First-principles data

DFT (r2SCAN) predicts that Li2EuN2 in P-3m1 has a density of 5.46 g cm⁻³, a ΔE vs. competing phases of 59 meV per atom, a cohesive energy (E_coh) of 3.61 eV per atom and a total DOS at the Fermi energy of 0.23 per eV per atom. DFT (r2SCAN) gives CaScS2 in R-3m, rhombohedral a minimum plasma energy over polarizations of 3.53 eV, a flat-surface absorptance averaged over the solar spectrum of 56 %, a negative of the ratio of the real to the imaginary part of the permittivity at 633 nm of 0.20, a R at 633 nm of 28 %, a light transmittance τv of a layer of thickness 10 nm under daylight illumination of 83 % and a reflectivity difference ΔR between polarisations at λ = 633 nm of 5 points. PET-OMAD-S (machine-learned potential) gives rock-salt lanthanum monosulfide (at 1.5 GPa) an atomic volume of 24.3 Å3/atom. In the lab, LaS (Fm-3m) at ambient pressure shows a volume of 25.08 Å³/atom (diffraction). WC gives BN in F-43m (-3% biaxial strain in the (110) plane, other dimensions held) a conduction-band effective mass of 0.38 mₑ.